At the Boltzmann equation in the hybrid HSE06 level, HfSiO₄ (I4₁/amd) (temperature: 300) shows an average lattice thermal conductivity at 300 K from the Boltzmann transport equation (HSE06) of 19.92 W/m-K, a HSE06 Boltzmann-transport lattice thermal conductivity κl along the poorest-conducting direction at 300 K of 18.83 W/m-K, a ratio of κL along the most conductive direction to that along the least conductive at 300 K (Boltzmann transport, HSE06) of 1.17 and an avg. phonon linewidth/frequency (300 K, BTE, HSE06) of 1.00 %. Measurements on it find a thermal conductivity of 13.3 W/(m K) (polycrystal, 97.6% dense, 303 K, laser flash and hot disk).
According to r²SCAN, Nb₂V₄Co₃N₃ (C2/c) has an average volume per atom of 11 Å^3/atom.
According to vdW-DF-cx, SnPbGe₄ (Imm2) has an average DOS within approximately ±0.2 eV of the Fermi level of 0.158 states/eV per atom.
At the r²SCAN level, YSi₃N₅ (P2₁2₁2₁) (calculated at 600 K) shows a lattice thermal conductivity along the a axis within a single 100 nm grain of 2.6 W/m-K, a lattice thermal conductivity κL of an individual 100 nm crystallite along the b axis of 2.5 W/m-K and a κL ∥ c (within one 100 nm grain) of 2.2 W/m-K.